First-principles data

Q: What does LAK give for B2 RuZr?
A: The bulk modulus B is 174 GPa.

Q: What does r²SCAN give for V₂CN (space group R3m, #160)?
A: The ρ is 6.04 g/cm^3, the ΔE vs. competing phases is 104 meV/atom, the cohesive energy is 6.31 eV atom⁻¹ and the N(EF) is 0.44 per eV per atom.

Task: estimate the LDA result for the neutral O vacancy (site 2 of 3) in Ti₃WO₈ (space group Cmmm, #65) (24-site supercell, all Δμ = 0 relative to the elemental phases) (remark: doubtful: it includes the strain energy of another functional's geometry).
Answer: formation energy E_f 5.85 eV

Q: What does MACE-MPA-0 (machine-learned potential) give for m-ZrLi₂O₃ (biaxially strained by +1% in the (001) plane)?
A: The strain energy is 1.398 meV/atom and the mean biaxial stress (tension positive) is 2.107 GPa.

Q: What does r²SCAN give for MoO₃ (space group Cc, #9)?
A: The maximum thickness-mode coupling k_t² for longitudinal bulk acoustic waves is 65.7 %, the d33,max is 171.7 pC/N, the maximum longitudinal piezoelectric stress coefficient is 4.18 C/m2, the maximum effective transverse piezoelectric coefficient e31,f is 6.89 C/m2, the piezoelectric voltage coefficient g33 along the direction of its maximum is 180.2 mV m/N and the maximum energy harvesting figure of merit e31,f²/ε is 62.1 GPa.

Task: estimate the r²SCAN result for RhRu₂ (space group P6₃/mmc, #194).
Answer: ρ 12.44 g/cm^3, ΔE vs. competing phases 2 meV/atom, cohesive energy 6.01 eV atom⁻¹ and N(EF) 0.89 per eV per atom

When Fe2Sr3O7 (I4/mmm) is measured, the ordered moment is 3.58 μB (for Fe, give or take 0.11, the in-plane moment of an elliptical helix, smaller along c, at 10 K, by neutron diffraction, on a single crystal).
Q: What does r²SCAN give for Fe₂Sr₃O₇ (space group I4/mmm, #139) (remark: the magnetic order is undecided)?
A: The largest site-resolved magnetic moment is 3.17 Bohr magnetons, the μ0M is 0.00 T, the absolute DOS spin polarization at EF is 0.0 % and the lowest energy among non-FM spin configurations, referenced to FM is -1 meV per magnetic atom.

Q: What does HSE06 give for Zr₃Ba₂Ra₃O₁₁ (space group P4mm, #99)?
A: The theoretical minimum direct band gap is 4.78 eV.

Q: What does r²SCAN give for BiGdSr₂O₆ (space group P2₁/c, #14)?
A: The enthalpy of formation is -2.63 eV atom⁻¹.

Q: What does PBE+U give for Mn₄Ni₃BaO₁₂ (space group R3̄, #148)?
A: The enthalpy of formation is -1.71 eV atom⁻¹.

Task: estimate the r2SCAN+rVV10 result for ordered Sn₀.₂₅Ge₀.₇₅O₂ (space group Cmmm, #65).
Answer: theoretical bandgap 1.96 eV

Task: estimate the r²SCAN result for Lu₃Li₃C₂Cl₄ (space group P3̄m1, #164).
Answer: average volume per atom 16.8 Å3/atom

Task: estimate the PBEsol+DMFT at 600 K, paramagnetic result for Cr₂SeS₂ (space group C2/c, #15) (double counting: following, kelvin: 600).
Answer: DMFT band gap in the paramagnetic phase 0.6 eV, largest long-lived local moment of the paramagnet along a single axis from dynamical mean-field theory 3.1 Bohr magnetons and largest DMFT instantaneous on-site magnetic moment (z component) 3.32 Bohr magnetons

Task: estimate the r²SCAN result for Na2VP2 (space group P-4m2).
Answer: largest site-resolved magnetic moment 1.30 Bohr magnetons, μ0M 0.11 T, absolute DOS spin polarization at EF 100 % and lowest energy among non-FM spin configurations, referenced to FM 6 meV per magnetic atom

Task: estimate the HSE06 with spin-orbit coupling result for PbAu2Br4 (space group P-1).
Answer: HSE06+SOC band gap 1.42 eV, VBM spin splitting (HSE06) 0.000 meV, HSE06 Rashba coefficient αR at the VBM 0.00 eV Å, conduction-band-edge spin splitting calculated with HSE06 0.000 meV, Rashba spin-orbit coupling parameter at the bottom of the conduction band in HSE06 0.00 eV Å and valence-band-edge valley splitting calculated with HSE06 0.000 meV

In the lab, TiSb2 (I4/mcm) shows a volume of 21.42 Å³/atom (293 K, diffraction).
Task: estimate the PBEsol result for TiSb₂ (space group I4/mcm, #140).
Answer: average volume per atom 21.0 Å3/atom

In the lab, SO3 (phase not stated) shows a formation enthalpy of -454.51 kJ/mol (298.15 K).
Task: estimate the r2SCAN+rVV10 result for SO₃ (space group P3₁, #144).
Answer: enthalpy of formation -1.14 eV atom⁻¹

Q: What does r²SCAN give for Rh2TiSn (space group Fm-3m)?
A: The ρ is 9.85 g/cm^3, the cohesive energy is 5.41 eV atom⁻¹ and the N(EF) is 0.99 per eV per atom.

Q: What does r²SCAN give for NaFeCoAs2 (space group P4/nmm)?
A: The enthalpy of formation is -0.25 eV atom⁻¹.

As measured, LuIn3 (Pm-3m) has a volume of 23.59 Å³/atom (diffraction).
Task: estimate the PBEsol result for LuIn3 (space group Pm-3m).
Answer: average volume per atom 23.2 Å3/atom

Q: What does PET-OMAD-S (machine-learned potential) give for ordered Al₀.₅Ga₀.₅P (space group P4̄m2, #115) (uniaxial strain ∥ [110]: -1.5%)?
A: The frequency of the lowest Γ-point optical mode (negative values denote imaginary frequencies) is 108.5 cm-1.

Task: estimate the HSE06 multiphonon and radiative capture coefficients in Shockley-Read-Hall statistics result for Al₉Ga₁₁In₁₆N₃₆:Ba (10 nm thick).
Answer: decimal logarithm of the non-radiative Shockley–Read–Hall lifetime -8.26 s

Task: estimate the PBEsol result for YTlSe₂ (space group R3̄m, #166).
Answer: frequency of the lowest Γ-point optical mode (negative values denote imaginary frequencies) 46.68 cm-1, ε∞ (isotropic average) 8.664, average linear CTE at 300 K 17.49 10⁻⁶/K, in-plane (⊥ c) coefficient of linear thermal expansion at 300 K 13.70 10⁻⁶/K, linear thermal expansion coefficient parallel to the c axis at 300 K 25.07 10⁻⁶/K and mode-averaged Grüneisen parameter at T = 300 K 1.622

Task: estimate the r2SCAN+rVV10 result for Dy4MgO4Cl6 (space group R-3m).
Answer: ρ 5.32 g/cm^3 and ΔE vs. competing phases 13 meV/atom

Q: What does r2SCAN+rVV10 give for Mn₃Ag₂Te₄ (space group I4̄2m, #121)?
A: The enthalpy of formation is -0.36 eV atom⁻¹.

Task: estimate the PBEsol result for ZnBa₂Li₇ (space group Imm2, #44).
Answer: total magnetic moment per atom 0.00 μB per atom

Task: estimate the r²SCAN result for BiSbS₂F₂ (space group Cmc2₁, #36).
Answer: total magnetic moment per atom 0.00 μB per atom

Task: estimate the r²SCAN result for L12 Al₃Li.
Answer: electrical resistivity at 300 K 4.7 micro-ohm cm

Q: What does r²SCAN give for defect chalcopyrite In₂CdTe₄ (space group I4̄, #82)?
A: The electronic dielectric permittivity εel (r2SCAN meta-GGA) is 8.46.

Task: estimate the LDA result for Cr (space group Im3̄m, #229).
Answer: N(E) within ~0.4 eV of EF 0.737 states/eV per atom, isotropically averaged Drude plasma energy 7.738 eV and orientationally averaged ρλ figure of merit 5.337 10⁻¹⁶ Ω m²

Q: What does r²SCAN give for RbSbP2Se6 (space group P21)?
A: The maximum longitudinal piezoelectric stress coefficient is 0.29 C/m2, the d33,max is 14.7 pC/N, the piezoelectric voltage coefficient g33 along the direction of its maximum is 149.8 mV m/N, the largest shear piezoelectric strain constant is 23.8 pC/N, the dh is 15.0 pC/N and the maximum thickness-mode coupling k_t² for longitudinal bulk acoustic waves is 4.0 %.

Q: What does r²SCAN give for ordered Mg₀.₅Zn₀.₅O (space group P4̄m2, #115) (biaxially strained by -1.6% in the (100) plane)?
A: The average volume per atom is 11.6 Å3/atom.